[r2SCAN] intermetallic Co2Rh4Be3Al2 [R-3m, rhombohedral]: ρ = 7.95 g/cc, ΔE vs. competing phases = 121 meV atom⁻¹, cohesion energy = 5.13 eV atom⁻¹, Fermi-level density of states = 0.29 per eV per atom
[r2SCAN+SOC] magnesium cadmium telluride MgCd4Te5 [R3m, rhombohedral], free carriers (electrons): Seebeck coefficient (1e+18 cm⁻³ doping, 300 K) = -218 uV/K, Seebeck coefficient (1e+19 cm⁻³ doping, 300 K) = -74 uV/K, Seebeck coefficient (1e+20 cm⁻³ doping, 300 K) = -17 uV/K
[LDA] rock salt HfN [Fm-3m, cubic], biaxial ε∥ = -1%, (111) plane: calculated band gap = 0.00 eV; vs experimental value: unstrained HfN (Fm-3m): band gap 0 eV (a metal, no gap)
[HSE06] lanthanum zinc cobalt oxide La2ZnCoO6 [R-3, rhombohedral]: largest absolute integrated magnetization in any Co atomic sphere = 1.05 μ_B
[r2SCAN] Zn2(OH)3Cl [Pnma, orthorhombic]: E above hull = 0.0 meV atom⁻¹, cohesion energy = 3.52 eV atom⁻¹, ρ = 3.66 g/cc
[r2SCAN] sodium lithium copper fluoride NaLi2CuF6 [R3, rhombohedral]: distance between the nearest copper and fluorine atoms = 1.89 Å, distance between the nearest lithium and fluorine atoms = 1.91 Å, distance between the nearest sodium and fluorine atoms = 2.18 Å
[r2SCAN] intermetallic Mg2Cu2Al3 [C2/m, monoclinic]: ε1 at 633 nm = -8.3, optical dielectric constant (imaginary part, 633 nm) = 29
[r2SCAN+U] PbBiFeTiO6 [Imm2, orthorhombic]: formation energy = -2.03 eV atom⁻¹
[r2SCAN] LaBiO4 [P21/c], at 300 K: third-order anharmonic force in classically sampled thermal configurations as a percent of the harmonic force = 16, percent 4-phonon contribution to τ⁻¹ of heat-carrying phonons = 7, wave-like tunneling share of κL in percent = 9
[r2SCAN] intermetallic Co6Ni8Pt [R-3, rhombohedral]: total magnetic moment per atom = 1.17 μB/atom
[r2SCAN] niobium manganese silicide Nb4MnSi [P4/mcc, tetragonal]: volume = 16.4 Å3/atom
[r2SCAN] strontium platinum zirconium oxide Sr4PtZr3O12 [P-1, triclinic], (010) surface plane, O-terminated, with O and SrO beneath, from the bulk band edges: surface ionization potential = 5.70 eV
[HSE06] S [C2, monoclinic]: calculated band gap = 3.09 eV; vs experimental value: S (Fddd): band gap 2.5 eV
[r2SCAN] cubic LiRhO2: E above hull = 8 meV atom⁻¹, cohesion energy = 4.59 eV atom⁻¹, ρ = 6.18 g/cc
[HSE06+SOC] strontium calcium sulfide Sr4CaS5 [I4/mmm, tetragonal], free carriers (electrons): Seebeck coefficient (1e+18 cm⁻³ doping, 600 K) = -578 uV/K, Seebeck coefficient (1e+19 cm⁻³ doping, 600 K) = -381 uV/K, Seebeck coefficient (1e+20 cm⁻³ doping, 600 K) = -190 uV/K, Seebeck coefficient (1e+21 cm⁻³ doping, 600 K) = -56 uV/K
[DD-RSH-CAM] Sr6TiO8 [Fm-3m], Li on Sr's site (remark: further charges may be stable): (+/-) thermodynamic transition level above the valence band edge = 2.25 eV, (+/-) thermodynamic transition level below the conduction band edge = 3.99 eV